| Formula | Space group | Case | lab value | Theory | Theoretical band gap [eV] |
|---|---|---|---|---|---|
| Mg1 S1 | R3m, #160 | - | - | DFT-r2SCAN | 4.2 |
| B4 N4 O2 Ti1 | P-1, #2 | - | - | r2SCANh | 1.6 |
| PtSnTe | Pca21 | - | - | DFT-r2SCAN | 0.1 |
| chalcopyrite CuFeS2 | - | on the r2SCAN structure | band gap 0.53 eV (chalcopyrite) | G0W0 from r2SCAN+U with spin-orbit coupling | 1.1 |
| Rb4 S4 V1 | P4_2/nmc, #137 | - | - | r2SCAN+rVV10 | 0.4 |
| Ag2 Mg1 Sn1 Te4 | I-4, #82 | -1.2% uniaxial strain along [100] | - | DFT-PBEsol | 0.2 |
| NiAs-type AlAs | - | +1% uniaxial strain along [0001] | unstrained AlAs (phase not stated): band gap 2.23 eV (4 K, indirect) | DFT-HSE06 | 0.0 |
| CsCu2Cl3 | Cmcm | - | CsCu2Cl3 (Cmcm): optical gap 4.33 eV (film, 90 K, optical absorption) | DFT-HSE06 | 3.7 |